| Compound | Symmetry | Functional | Result | lab value |
|---|---|---|---|---|
| HfZn3 | P6_3/mmc, no. 194 | r2SCAN | orbital-resolved DOS at EF for Hf 5d (eV⁻¹ per Hf atom) 1.13; orbital-resolved DOS at EF for Zn 3d (eV⁻¹ per Zn atom) 0.017 | - |
| LaAu2Ge2 | I4/mmm, no. 139 | revTPSS | unit cell dimension a 4.407 Å; c lattice constant 10.514 Å | a = 4.422, c = 10.45 Å (ThCr2Si2-type tetragonal, 300 K, powder XRD) |
| CoIr | P-6m2, no. 187 | r2SCAN | zz component of the Co electric-field-gradient tensor in its principal axis system -2.18 ×10²¹ V/m²; asymmetry parameter of the electric field gradient at Co 0.00; magnitude of e²qQ/h at the Co site 22.1 MHz; position of the highest-frequency peak in the cobalt NQR spectrum 4.74 MHz | - |
| Ba2MoO5 | P1 | r2SCAN | maximum Pockels coefficient r_max 0.97 pm/V; max. electro-optic FOM (n³r) 5.68 pm/V; max. EO figure of merit n³r/εr (εr parallel to the field) 0.55 pm/V | - |